{"formula": "Nb2Rh4Zn3", "sg": "C2/m", "xc": "DFT-r2SCAN", "shear modulus μ [GPa]": 66.6, "Young modulus [GPa]": 180, "Poisson's ratio σ": 0.35, "D_calc [g/cc]": 10.1, "bulk modulus [GPa]": 201, "universal anisotropy factor AU": 1.4}
{"formula": "calcium silver germanide CaAg2Ge", "sg": "Cmc21", "xc": "DFT-r2SCAN", "R(450 nm) [%]": 58, "R(550 nm) [%]": 55, "R(633 nm) [%]": 57, "R(650 nm) [%]": 56}
{"formula": "melt-quenched amorphous SiAsSe (atomic ratio Si:As:Se = 38:29:33)", "xc": "DFT-r2SCAN", "remark": "a learned potential made the glass", "static dielectric constant ε0": 9.233}
{"formula": "rubidium erbium sulfide RbErS2", "sg": "R-3m", "xc": "DFT-HSE06", "high-frequency relative permittivity": 4.36, "index of refraction": 2.09, "linear birefringence": 0.182, "normal-incidence reflectivity from ε∞": 0.124, "electronic polarizability volume [Å³ per formula unit]": 13.3}
{"formula": "As2Se3", "sg": "C2/m", "observed": "a = 13.37, b = 3.73, c = 9.31 Å (powder, diffraction, on the paper's own axes); As2Se3 (amorphous): density 4.6 g/cm³", "xc": "r²SCAN+D3(BJ)", "unit cell dimension a [Å]": 13.63, "unit-cell edge length b [Å]": 3.731, "c-axis lattice parameter [Å]": 9.466, "D_calc [g/cc]": 5.356, "avg. NN distance rNN [Å]": 2.484, "conventional-cell β [degrees]": 94.94}
{"formula": "lead tin telluride Pb3SnTe4", "sg": "Pmn21", "case": "(010)-oriented surface, top layer 2 Te, then 2 Pb, from the bulk band edges", "xc": "r²SCAN+rVV10", "VBM depth below vacuum [eV]": 4.5}
{"formula": "cubic ZrOS", "case": "substitutional N impurity at the S site, under the most favorable growth conditions for the defect", "xc": "r²SCAN with HSE06 band edges", "defect formation energy at the valence band maximum (q = +1) [eV]": 2.04, "defect formation energy at the valence band maximum (q = 0) [eV]": 3.22, "defect formation energy at the valence band maximum (q = -1) [eV]": 4.04}
{"formula": "Fe-Zn compound Fe3Zn2", "sg": "P-1", "xc": "DFT-r2SCAN", "product of resistivity and electron mean free path along the least favourable axis [×10⁻¹⁶ Ω m²]": 13.1, "degree of spin polarization of the current [%]": 83}
{"formula": "Rb5LiO2Te", "sg": "P4/mmm", "case": "substitutional Mg impurity at the Li site", "xc": "r²SCAN+rVV10 with HSE06 band edges", "(+/0) defect level above the top of the valence band [eV]": 1.18, "(+/0) defect level below the bottom of the conduction band [eV]": 0.77}
{"formula": "BaMn2V2O8", "sg": "R-3", "xc": "DFT-HSE06", "largest unsigned sphere-projected magnetic moment among manganese sites [μ_B]": 4.18}
{"formula": "hcp Ho", "observed": "C33 79.6 GPa (hexagonal, single crystal, 298 K), C44 25.9 GPa (hexagonal, single crystal, 298 K)", "xc": "r²SCAN+D4", "second-order elastic constant C33 [GPa]": 88.8, "second-order elastic constant C44 [GPa]": 29.7, "second-order elastic constant C66 [GPa]": 29.0}
{"formula": "Cs2CaH4", "sg": "I4/mmm", "case": "(001) surface", "xc": "r²SCAN+rVV10", "VBM depth below vacuum [eV]": 3.7}
{"formula": "Sr-Rh-Ga compound SrRhGa", "sg": "Pnma", "xc": "DFT-r2SCAN", "electronic DOS at the Fermi energy [per eV per atom]": 0.42}
{"formula": "lithium cobalt carbide LiCo3C", "sg": "Pm-3m", "xc": "DFT-PBEsol", "density of states N(E) averaged over approximately EF ± 0.2 eV [states/eV per atom]": 0.991, "spin polarization near the Fermi level [%]": -80.87, "arithmetic mean of the Voigt and Reuss shear moduli [GPa]": 104.4, "modulus of elasticity (Hill average) [GPa]": 267.5, "second-order elastic constant C11 [GPa]": 444.4, "second-order elastic constant C12 [GPa]": 82.95}
{"formula": "sodium silver gold chloride Na3Ag2AuCl6", "sg": "C2/m", "xc": "DFT-HSE06", "lowest zone-center optical phonon frequency (negative if imaginary) [cm⁻¹]": 25.73}
{"formula": "TlCuAsO4", "sg": "C2/c", "xc": "DFT-HSE06", "high-frequency relative permittivity": 3.61, "index of refraction": 1.90, "linear birefringence": 0.130, "normal-incidence reflectivity from ε∞": 0.096, "electronic polarizability volume [Å³ per formula unit]": 12.5}
{"formula": "strontium calcium manganese oxide SrCaMn2O6", "sg": "Cmmm", "xc": "DFT-HSE06", "calculated min. direct gap [eV]": 2.04}
{"formula": "Nb5Si3", "sg": "P63/mcm", "case": "(0001) surface", "xc": "DFT-r2SCAN", "surface energy σ [J m-2]": 2.0}
{"formula": "trigonal SiO2(10-10)/rhombohedral MgB9N(0001)", "xc": "r²SCAN+rVV10", "shortest interatomic distance across the interface [Å]": 1.43}
{"formula": "Sc-Pt-Ag-In compound Sc4PtAg2In", "sg": "R-3m", "case": "(0001)-oriented surface, top layer half a layer of Ag, then Sc", "xc": "DFT-r2SCAN", "work function [eV]": 3.1}
{"formula": "Y2CoAl4Si2", "sg": "I4/mmm", "xc": "DFT-r2SCAN", "bulk modulus K [GPa]": 102}
{"formula": "Tl2CN2", "sg": "P-1", "xc": "r²SCAN+rVV10", "volume [A^3/atom]": 20}
{"formula": "GeO2", "sg": "Pna21", "observed": "GeO2 (tetragonal, P42/mnm): bulk modulus 259 GPa", "xc": "DFT-r2SCAN", "bulk modulus K [GPa]": 21}
{"formula": "Cr-Al compound Cr4Al3", "sg": "I4/mmm", "case": "substitutional Ga impurity at the Al site (next to 8 Al and 6 Cr), 1-in-15 replacement", "xc": "SCAN+rVV10", "remark": "doubtful", "density of states N(E) averaged over approximately EF ± 0.4 eV [states/eV per atom]": 0.339, "spin polarization near the Fermi level [%]": 34.62, "net magnetic moment of the simulation cell (spin only) [μ_B]": 5.071, "largest local spin magnetic moment μ_spin [μ_B]": 2.031}